Simulation summary

HfCuSi (Pnma, No. 62) / r²SCAN / nearest-neighbour bond length d(Cu–Si): 2.35 Å / nearest-neighbour bond length d(Hf–Si): 2.74 Å
NaPbCrCl6 (P-31c) / r²SCAN+U+rVV10 / V_zz(Cr): 0.025 ×10²¹ V/m² / η_Q(Cr): 0.00 / Cr quadrupolar coupling constant C_Q (absolute value): 0.091 MHz / maximum chromium nuclear quadrupole resonance (NQR) frequency: 0.045 MHz / V_zz(Cl): 10.4 ×10²¹ V/m² / η_Q(Cl): 0.94
zinc metatitanate (R-3c, No. 167) / r²SCAN / distance to the convex hull: 67 meV/atom / atomization energy per atom: 5.53 eV atom⁻¹ / crystal density: 5.23 g/cm³ [measured: ZnTiO3 (R-3): density = 5.16 g/cm³]
CsLi2(OH)3 (P2_1/m, No. 11), conduction electrons / HSE06 with spin–orbit coupling / S (300 K, doping 1e+18 cm⁻³): -405 μV K⁻¹ / S (300 K, doping 1e+19 cm⁻³): -214 μV K⁻¹ / S (300 K, doping 1e+20 cm⁻³): -69 μV K⁻¹
beta-cuprous aluminum chloride / r²SCAN+rVV10 / distance to the convex hull: 9 meV/atom / atomization energy per atom: 3.63 eV atom⁻¹ / crystal density: 2.74 g/cm³
NaCa2EuF8 (I4/mmm, No. 139) / r²SCAN / spontaneous magnetization: 0.43 T
CaCrO(AsO4) (C2/c, No. 15) / r²SCAN+U / rms vibrational amplitude of Ca in the a direction at 298 K: 0.096 Å / √⟨u_b²⟩ of Ca at 298 K: 0.072 Å / u_rms of Ca along c at 298 K: 0.126 Å / rms vibrational amplitude of Cr in the a direction at 298 K: 0.064 Å / √⟨u_b²⟩ of Cr at 298 K: 0.063 Å / u_rms of Cr along c at 298 K: 0.059 Å
1L-CF/1L-GeSe / r²SCAN+rVV10 / areal binding energy: 14.1 meV Å⁻² / vdW gap width: 3.06 Å / interface dipole: -0.0908 eV
CaCoN (P4_2/mmc, No. 131) / r²SCAN / Co quadrupolar coupling constant C_Q (absolute value): 11.0 MHz / maximum cobalt nuclear quadrupole resonance (NQR) frequency: 2.30 MHz / V_zz(N): -2.24 ×10²¹ V/m² / η_Q(N): 0.31 / N quadrupolar coupling constant C_Q (absolute value): 1.11 MHz / maximum nitrogen nuclear quadrupole resonance (NQR) frequency: 0.916 MHz
Ta2Ge (Pnma) / r²SCAN / nearest-neighbour bond length d(Ta–Ge): 2.58 Å
Ta4W (R-3m, No. 166), uniaxial strain ∥ [11-20]: -4.5% / r²SCAN (remark: without LO-TO splitting) / highest optical phonon frequency at Γ: 182 1/cm
Fe2NbSe3 (P2_1/m, No. 11) / HSE06 / computed energy gap for one spin direction: 0.50 eV
amorphous (In2O3)0.534(Ga2O3)0.19(ZnO)0.276 / r²SCAN (remark: a learned potential made the glass) / low-frequency dielectric constant: 14.537
Pd5PtZn4 (P4/mmm, No. 123) / r²SCAN / unscreened Drude ħω_p: 6.13 eV / LSPR quality factor −ε′/ε″ (λ = 633 nm): 0.56 / solar absorptance of an opaque sample: 32 % / T_lum (film thickness 10 nm): 31 % / hyperbolic window width: 0.00 eV / mean interband ε″ (800–2500 nm): 34
SrIr2Si2(100) surface (I4/mmm, No. 139), d_slab = 4.1 Å / r²SCAN / work function Φ: 4.0 eV
Fe5Si3 (I4_1/amd, No. 141) / r²SCAN / bulk modulus B_0: 267 GPa [measured: Fe5Si3 (P63/mcm): bulk modulus = 172 GPa (Synchrotron XRD to 96 GPa)]